First-principles data

With Boltzmann equation in PET-MAD, on a structure that the potential relaxed and DFT didn't, we obtain for Li2Zn5Ge5O4N8 (space group I-4) (temperature: 300) an off-diagonal share of the lattice thermal conductivity at 300 K in an MLIP-based BTE calculation of 0.96 %, a fractional four-phonon scattering rate Γ<sub>4</sub>/Γ<sub>tot</sub> of heat-carrying phonons at 300 K from the Boltzmann transport equation (BTE) using an ML interatomic potential of 3.3 %, a phonon mean free path at 50% cumulative lattice thermal conductivity at 300 K (BTE, machine-learning potential) of 150.6 nm, an a-axis lattice thermal conductivity at 300 K (BTE, machine-learned potential) of 30.69 W m-1 K-1, a phononic thermal conductivity κ<sub>ph</sub> parallel to the crystallographic b axis at 300 K from the BTE with a machine learning potential (MLP) of 30.69 W m-1 K-1 and a c-axis phonon thermal conductivity κ<sub>ph</sub> at T = 300 K (Boltzmann transport equation, MLFF) of 12.90 W m-1 K-1. In experiments on HfSiO4 (I41/amd), the thermal conductivity is 13.3 W/(m K) (polycrystal, 97.6% dense, 303 K, laser flash and hot disk) and the thermal conductivity is 11 W/(m K) (polycrystal, 295 K). Calculations on HfSiO<sub>4</sub> (space group I4<sub>1</sub>/amd) (temperature: 300) with Boltzmann equation in PET-MAD, on a structure that the potential relaxed and DFT didn't yield an off-diagonal share of the lattice thermal conductivity at 300 K in an MLIP-based BTE calculation of 1.87 %, a fractional four-phonon scattering rate Γ<sub>4</sub>/Γ<sub>tot</sub> of heat-carrying phonons at 300 K from the Boltzmann transport equation (BTE) using an ML interatomic potential of 3.3 %, a phonon mean free path at 50% cumulative lattice thermal conductivity at 300 K (BTE, machine-learning potential) of 87.6 nm, an a-axis lattice thermal conductivity at 300 K (BTE, machine-learned potential) of 18.76 W m-1 K-1, a phononic thermal conductivity κ<sub>ph</sub> parallel to the crystallographic b axis at 300 K from the BTE with a machine learning potential (MLP) of 18.76 W m-1 K-1 and a c-axis phonon thermal conductivity κ<sub>ph</sub> at T = 300 K (Boltzmann transport equation, MLFF) of 26.93 W m-1 K-1. In the lab, Mg3Sb2 (P-3m1) shows a thermal conductivity of 1.55 W/(m K) (single crystal, in the basal plane, steady state below 300 K) and a thermal conductivity of 2.08 W/(m K) (295 K). With Boltzmann equation in PET-MAD, on a structure that the potential relaxed and DFT didn't, we obtain for Mg<sub>3</sub>Sb<sub>2</sub> (space group Cmmm) (temperature: 300) an off-diagonal share of the lattice thermal conductivity at 300 K in an MLIP-based BTE calculation of 2.83 %, a fractional four-phonon scattering rate Γ<sub>4</sub>/Γ<sub>tot</sub> of heat-carrying phonons at 300 K from the Boltzmann transport equation (BTE) using an ML interatomic potential of 7.6 %, a phonon mean free path at 50% cumulative lattice thermal conductivity at 300 K (BTE, machine-learning potential) of 64.3 nm, an a-axis lattice thermal conductivity at 300 K (BTE, machine-learned potential) of 3.02 W m-1 K-1, a phononic thermal conductivity κ<sub>ph</sub> parallel to the crystallographic b axis at 300 K from the BTE with a machine learning potential (MLP) of 3.09 W m-1 K-1 and a c-axis phonon thermal conductivity κ<sub>ph</sub> at T = 300 K (Boltzmann transport equation, MLFF) of 5.54 W m-1 K-1. With Boltzmann equation in PET-MAD, on a structure that the potential relaxed and DFT didn't, we obtain for Ba<sub>3</sub>Lu<sub>2</sub>Mg<sub>2</sub>Zn<sub>3</sub>O<sub>11</sub> (space group F-43m) (temperature: 300) an off-diagonal share of the lattice thermal conductivity at 300 K in an MLIP-based BTE calculation of 23.27 %, a fractional four-phonon scattering rate Γ<sub>4</sub>/Γ<sub>tot</sub> of heat-carrying phonons at 300 K from the Boltzmann transport equation (BTE) using an ML interatomic potential of 7.8 %, a phonon mean free path at 50% cumulative lattice thermal conductivity at 300 K (BTE, machine-learning potential) of 52.4 nm, an a-axis lattice thermal conductivity at 300 K (BTE, machine-learned potential) of 1.95 W m-1 K-1, a phononic thermal conductivity κ<sub>ph</sub> parallel to the crystallographic b axis at 300 K from the BTE with a machine learning potential (MLP) of 1.95 W m-1 K-1 and a c-axis phonon thermal conductivity κ<sub>ph</sub> at T = 300 K (Boltzmann transport equation, MLFF) of 1.95 W m-1 K-1. Calculations on Tl2Ni2O7 (space group Fd-3m) (temperature: 300) with Boltzmann equation in PET-MAD, on a structure that the potential relaxed and DFT didn't yield an off-diagonal share of the lattice thermal conductivity at 300 K in an MLIP-based BTE calculation of 7.31 %, a fractional four-phonon scattering rate Γ<sub>4</sub>/Γ<sub>tot</sub> of heat-carrying phonons at 300 K from the Boltzmann transport equation (BTE) using an ML interatomic potential of 7.4 %, a phonon mean free path at 50% cumulative lattice thermal conductivity at 300 K (BTE, machine-learning potential) of 59.4 nm, an a-axis lattice thermal conductivity at 300 K (BTE, machine-learned potential) of 8.28 W m-1 K-1, a phononic thermal conductivity κ<sub>ph</sub> parallel to the crystallographic b axis at 300 K from the BTE with a machine learning potential (MLP) of 8.28 W m-1 K-1 and a c-axis phonon thermal conductivity κ<sub>ph</sub> at T = 300 K (Boltzmann transport equation, MLFF) of 8.28 W m-1 K-1. Calculations on KNaGa<sub>2</sub>Sb<sub>8</sub> (space group Pmn2<sub>1</sub>) (temperature: 300) with Boltzmann equation in PET-MAD, on a structure that the potential relaxed and DFT didn't yield an off-diagonal share of the lattice thermal conductivity at 300 K in an MLIP-based BTE calculation of 13.95 %, a fractional four-phonon scattering rate Γ<sub>4</sub>/Γ<sub>tot</sub> of heat-carrying phonons at 300 K from the Boltzmann transport equation (BTE) using an ML interatomic potential of 17.9 %, a phonon mean free path at 50% cumulative lattice thermal conductivity at 300 K (BTE, machine-learning potential) of 9.5 nm, an a-axis lattice thermal conductivity at 300 K (BTE, machine-learned potential) of 1.43 W m-1 K-1, a phononic thermal conductivity κ<sub>ph</sub> parallel to the crystallographic b axis at 300 K from the BTE with a machine learning potential (MLP) of 0.34 W m-1 K-1 and a c-axis phonon thermal conductivity κ<sub>ph</sub> at T = 300 K (Boltzmann transport equation, MLFF) of 0.37 W m-1 K-1. Calculations on PdO (space group P4<sub>2</sub>/mmc) (temperature: 300) with Boltzmann equation in PET-MAD, on a structure that the potential relaxed and DFT didn't yield an off-diagonal share of the lattice thermal conductivity at 300 K in an MLIP-based BTE calculation of 0.16 %, a fractional four-phonon scattering rate Γ<sub>4</sub>/Γ<sub>tot</sub> of heat-carrying phonons at 300 K from the Boltzmann transport equation (BTE) using an ML interatomic potential of 9.2 %, a phonon mean free path at 50% cumulative lattice thermal conductivity at 300 K (BTE, machine-learning potential) of 112.4 nm, an a-axis lattice thermal conductivity at 300 K (BTE, machine-learned potential) of 69.08 W m-1 K-1, a phononic thermal conductivity κ<sub>ph</sub> parallel to the crystallographic b axis at 300 K from the BTE with a machine learning potential (MLP) of 69.08 W m-1 K-1 and a c-axis phonon thermal conductivity κ<sub>ph</sub> at T = 300 K (Boltzmann transport equation, MLFF) of 79.39 W m-1 K-1. With Boltzmann equation in PET-MAD, on a structure that the potential relaxed and DFT didn't, we obtain for MgSn<sub>2</sub>O<sub>3</sub> (space group Cmcm) (temperature: 300) an off-diagonal share of the lattice thermal conductivity at 300 K in an MLIP-based BTE calculation of 2.87 %, a fractional four-phonon scattering rate Γ<sub>4</sub>/Γ<sub>tot</sub> of heat-carrying phonons at 300 K from the Boltzmann transport equation (BTE) using an ML interatomic potential of 4.6 %, a phonon mean free path at 50% cumulative lattice thermal conductivity at 300 K (BTE, machine-learning potential) of 36.7 nm, an a-axis lattice thermal conductivity at 300 K (BTE, machine-learned potential) of 2.51 W m-1 K-1, a phononic thermal conductivity κ<sub>ph</sub> parallel to the crystallographic b axis at 300 K from the BTE with a machine learning potential (MLP) of 6.52 W m-1 K-1 and a c-axis phonon thermal conductivity κ<sub>ph</sub> at T = 300 K (Boltzmann transport equation, MLFF) of 10.92 W m-1 K-1.